Calculated properties

compound & symmetry & functional & net spin moment [μ_B/atom] & experiment \\
\hline
SrLaNiTaO6 & F-43m, No. 216 & r2SCAN+U & 0.00 & - \\
CdNi7C32O32 & R3, No. 146 & r2SCAN+rVV10 & 0.00 & - \\
CePdGe & Pnma, No. 62 & DFT (r2SCAN) & 0.00 & - \\
L21 TaCo2Al & - & TM & 0.50 & saturation moment per atom = 0.375 μB \\